Table 3. Ionization energy of some elements
Element	IE (kJ/mol)
titanium (Ti)	659
francium (Fr)	393
nitrogen (N)	1402
rhenium (Re)	756